DFT results

[r2SCAN+rVV10] KAgSbBr5 (C2/c): volume = 33.3 A^3/atom
[r²SCAN] monoclinic Sn2SeSO10 (C2), at 1.5 GPa: volume = 13.5 A^3/atom
[r²SCAN] rhombohedral Na2ZrSeO6 (R-3): volume = 11.0 A^3/atom
[MACE-MPA-0+D3(BJ) (machine-learned potential)] orthorhombic SrSn3Ti4O12 (Amm2), at 4 GPa: volume = 12.3 A^3/atom
[r²SCAN] orthorhombic ordered In0.5Ga0.5S (Pmn21): volume = 22.9 A^3/atom
[r²SCAN] trigonal Rb2Sc2In2O7 (P-31m): volume = 15.1 A^3/atom
[rev-vdW-DF2] monoclinic silver tetrachloroaurate (AgAuCl4) (C2/m), +4.5% uniaxial strain parallel to [001]: volume = 26.8 A^3/atom [experiment: unstrained AgAuCl4 (C2/c): volume = 24.88 Å³/atom (diffraction)]
[MS-B86bl] tetragonal TaVSn2 (I4mm): volume = 20.6 A^3/atom
[r²SCAN] NaScS2 (P-3m1): volume = 20.4 A^3/atom
[r²SCAN] tetragonal CaFeGe (P4/nmm): volume = 20.1 A^3/atom
[GGA-PBEsol] trigonal KMnVF6 (P312), (0001) biaxial strain, ε = -3%: volume = 15.6 A^3/atom
[HSEsol] orthorhombic Ti3Ru2PtFe3Al3 (Imm2): volume = 12.8 A^3/atom
[HSE] hexagonal FrMgI3 (P63/mmc): volume = 43.5 A^3/atom
[GGA-PBEsol] Nb3As (Pm-3n): volume = 16.4 A^3/atom [experiment: Nb3As (P42/n): volume = 17.22 Å³/atom (diffraction)]
[r²SCAN] LiInS2 (I41/amd): volume = 18.9 A^3/atom [experiment: LiInS2 (Pna21): volume = 22.43 Å³/atom (diffraction)]
[r²SCAN] tetragonal Ba2AgCd4Al3 (P-4m2): volume = 26.1 A^3/atom